r2SCAN meta-GGA gives a random solid solution of (Cu0.95In0.05)2O (Pn-3m, No. 224) (remark: The cell didn't keep the structure that is given, since its atoms moved up to 1.3 Å from their sites, so its values are those of a distorted form) a volume of 13 Å³ per atom.
r2SCAN meta-GGA gives AuZn11In (C2/m) a volume of 16 Å³ per atom.
r2SCAN+rVV10 gives barium aluminum selenide (BaAl4Se7) (Pmn21, No. 31) a volume of 26 Å³ per atom. In the lab, BaAl4Se7 (Pc) shows a volume of 25.32 Å³/atom (93 K, diffraction).